DFT results

Calculations on MnMo2O7 (space group #15) with DFT (r2SCAN) yield a ΔEf of -2.05 eV per atom.
With DFT (r2SCAN), we obtain for a (11-20)-oriented surface of SrCa2Zn2Ga2 (space group #166) (11.2 Å film) an average distance from each atom to its closest neighbor of 2.773 Å, a distance between the top and bottom atomic planes of the slab of 9.507 Å and a minimum distance between any two atoms of 2.475 Å.
With DFT (r2SCAN), we obtain for W3Mo (space group Fm-3m) a volume-normalised absorption cross-section of a small spherical particle in water over 400–700 nm of 10 μm²/μm³ and a volume-normalised absorption cross-section of a small spherical particle in water over 700–1350 nm of 5.1 μm²/μm³.
Calculations on La6InAgZn4 (space group #139) (-1.2% uniaxial strain along [001]) with DFT (r2SCAN) yield a V/N of 27.4 Å³/atom.
Calculations on Mg14CdPb (space group #164) with DFT (r2SCAN) yield a magnetization M of 0.00 Bohr magnetons per atom.
With r²SCAN+U, we obtain for MgMn3CrO8 (space group Cm) a modulus of elasticity in shear of 65.3 GPa, a modulus of elasticity in tension of 170 GPa, a lateral contraction ratio ν of 0.30, a density of 4.31 g/cm^3, a bulk modulus −V(∂P/∂V) of 140 GPa and a universal elastic anisotropy (AU) of 0.46.
With DFT (r2SCAN), we obtain for As on Si's site next to F on C's site in 4H-SiC (space group P63mc) a charge-state transition level (2+/+) referenced to the VBM of 1.50 eV and a charge-state transition level (+/0) referenced to the VBM of 2.10 eV.
With DFT (r2SCAN), we obtain for Pd3Pt2Au4 (space group C2/m) a perceptual lightness L* of 83, a redness (a*) of 1, a CIELAB b* (+ yellow, − blue) of 4 and a chroma C* of 4.
Calculations on the Al_Zr defect in orthorhombic Zr2WO4(PO4)2 (in the growth that favours it most) with r²SCAN with HSE06 band edges (remark: further charges may be stable) yield a midgap formation energy of 1.19 eV.
With the study of a defect (r²SCAN, against HSE06's band edges), we obtain for the Si_i defect in pyrochlore Cd2Ta2O7 a mid-gap defect formation energy in the most favourable chemical-potential limit of -1.86 eV and an energy to form the interstitial from its elemental reservoir at a mid-gap Fermi level of -5.37 eV.
Calculations on TaTi3Cu3 (space group #183) with DFT (r2SCAN) yield a bulk modulus of 151 GPa.
With DFT (r2SCAN), we obtain for BiCdS2Cl (space group #62) (at 300 K) a frequency at which the normalised accumulated lattice thermal conductivity for 100 nm crystallites reaches 50% of 36 cm⁻¹ and a frequency at which the normalised accumulated lattice thermal conductivity for 100 nm crystallites reaches 90% of 138 cm⁻¹.
Calculations on InCr2BS6 (space group #14) with r²SCAN+rVV10 yield a calculated bandgap of 1.06 eV.
Calculations on a neutral Mo vacancy in EuMoO4F (space group P21/c) (Mo-rich) with DFT (r2SCAN) yield an unrelaxed E_form of 18.07 eV and a change in total magnetization of 6 μB.
With DFT (r2SCAN), we obtain for Ni8Ge2B3 (space group #59) (remark: metallic, and in good metals electrons carry most of the heat) an electronic thermal conductivity at 300 K from the Wiedemann–Franz law (PBEsol) of 33 W/m·K, a Pugh's ductility index (B/G) of 2.38, a P-wave velocity VP of 6.35 km/s, a shear wave velocity of 3.30 km/s, an average sound velocity of 3.69 km/s, a characteristic Debye temperature Θ of 513 K and a minimum lattice thermal conductivity κ_min of 1.6 W/m·K.
Calculations on Ca2Pt2Sn (space group #15) with DFT (r2SCAN) yield a bulk modulus of 80 GPa.
With DFT (r2SCAN), we obtain for Sc3AgN (space group #74) an unscreened free-carrier plasma energy ħω_p of 2.50 eV, a lowest unscreened intraband plasma energy over electric-field directions of 2.28 eV, a ħω of the lowest plasmon of 12.42 eV, a solar absorptance of an opaque sample of 56 %, a T_vis of a 10 nm film of 35 % and a hyperbolic spectral bandwidth Δ(ħω) of 0.00 eV.
With DFT (r2SCAN), we obtain for YNiAl5 (space group P4/mmm) an average atomic basin volume of yttrium from Bader analysis of 15.2 Å3, an average atomic basin volume of nickel from Bader analysis of 28.7 Å3 and an average atomic basin volume of aluminum from Bader analysis of 15.2 Å3.
Calculations on β-Al0.25Ga1.75O3/β-AlIn0.5Ga0.5O3 on β-Ga2O3(001) with a dielectric-dependent hybrid + SOC yield a conduction band lineup (β-AlIn0.5Ga0.5O3 measured from β-Al0.25Ga1.75O3) of -0.025 eV, a calculated energy gap of β-Al0.25Ga1.75O3 of 5.231 eV and a calculated energy gap of β-AlIn0.5Ga0.5O3 of 5.142 eV.
Calculations on LaHfIr (space group #129) with DFT (r2SCAN) yield an occupation n_5d per La atom of 2.3, an occupied La 5d band center relative to the Fermi level of -1.79 eV, an occupation n_4f per La atom of 0.2, an occupied La 4f band center relative to the Fermi level of -1.89 eV, an occupation n_5d per Hf atom of 2.9 and an occupied Hf 5d band center relative to the Fermi level of -2.48 eV.
Calculations on WC-type TaN with r²SCAN, for its lowest face yield an E_surf of 3.08 J m-2 and a Φ of 5.48 eV. Experimentally, TaN (phase not stated) has a work function of 4.3 eV (film, approximate, gate metal).
With r²SCAN + SOC, we obtain for NbMnGaC (space group #164) a magnetocrystalline anisotropy K of 0.36 MJ/m³, a magnetic anisotropy energy (MAE) of 0.12 meV per magnetic atom, a magnetocrystalline anisotropy field μ₀H_A of 1.6 T, a magnetic hardness parameter √(K/(μ₀M_s²)) of 1.20, a theoretical limit of the magnetic energy product (BH)_max of 62 kJ/m³ and a magnetic polarization J (spin only) of 0.56 T.
With r²SCAN+rVV10, we obtain for MgCd4S5 (space group I-4) a phononic thermal conductivity κph parallel to the crystallographic a axis at 300 K from the BTE at the r2SCAN level of 7.32 W/m·K, a r2SCAN lattice thermal conductivity κL in the b direction at 300 K from the phonon Boltzmann equation of 7.32 W/m·K, a κL,c(300 K) from DFT (r2SCAN) + phonon BTE of 5.81 W/m·K, a r2SCAN BTE mean free path Λ50 at 50% thermal conductivity accumulation at 300 K of 188.5 nm, an average lattice thermal conductivity κL at 300 K without isotope scattering (Boltzmann transport equation, r2SCAN) of 6.95 W/m·K and a four-phonon contribution to the total scattering rate of heat-carrying phonons at 300 K (dispersion-corrected r2SCAN) of 22 %.
With r²SCAN+rVV10, we obtain for Na3GdI3Br3 (space group #146) a Vzz at the Gd nucleus of 0.40 ×10²¹ V/m², an EFG asymmetry parameter η at the Gd site of 0.00, a Gd NQCC (absolute value) of 12.4 MHz, a highest Gd NQR frequency of 6.19 MHz, a Vzz at the I nucleus of 12.9 ×10²¹ V/m² and an EFG asymmetry parameter η at the I site of 0.80.
Calculations on PbMn2I6 (space group #12) with rVV10 (remark: doubtful) yield a mh* (harmonic average over directions) of 0.965 m_0.
With DFT (r2SCAN), we obtain for TbIr2Si2 (space group #139) an unscreened free-carrier plasma energy ħω_p of 4.50 eV, a lowest unscreened intraband plasma energy over electric-field directions of 3.88 eV, a solar absorptance of an opaque sample of 47 %, a T_vis of a 10 nm film of 32 % and a ⟨ε2^inter⟩ (800–2500 nm) of 23.
Calculations on Sc3N (space group #182) with DFT (r2SCAN) yield a ΔEf of -0.99 eV per atom.
With r²SCAN with HSE06's shift, we obtain for AlTaLaOx glass (Al:Ta:La = 41:32:27) (remark: a learned potential made the glass) a calculated Tauc-plot optical bandgap of 5.224 eV and an index of refraction (n) for 633 nm light of 1.906.
With r²SCAN+rVV10, we obtain for La2YTe3 (space group Immm) a ħω_p of 4.64 eV, a Fermi-surface rms average of vF of 6.30 ×10⁵ m/s, a ρ0 × λ of 15.5 ×10⁻¹⁶ Ω m², a minimum plasma energy ħω_p of 4.21 eV, a max. plasma freq. of 5.07 eV and a resistivity–mean free path product along the best axis of 13.3 ×10⁻¹⁶ Ω m².
Calculations on Nb3Se2 (space group #139) (+3% biaxial strain in the (001) plane) with r²SCAN+D3(BJ) yield a lattice parameter a of 3.495 Å, a cell parameter along the c axis of 16.41 Å, a density of 7.236 g/cm^3, an average distance from each atom to its closest neighbor of 2.726 Å, a shortest Se–neighbor distance in the first coordination shell of 2.725 Å and a largest Se–ligand distance in the first coordination shell of 2.728 Å.
With r²SCAN and HSE06, we obtain for Na5CoO2S (space group #123) a maximum polar LO phonon wavenumber of 816 cm⁻¹.
With r²SCAN+U, we obtain for K3NpO2F5 (space group I41/a) a V/N of 16.9 Å³/atom. Experimentally, K3NpO2F5 (I41/a) has a volume of 17.12 Å³/atom (diffraction).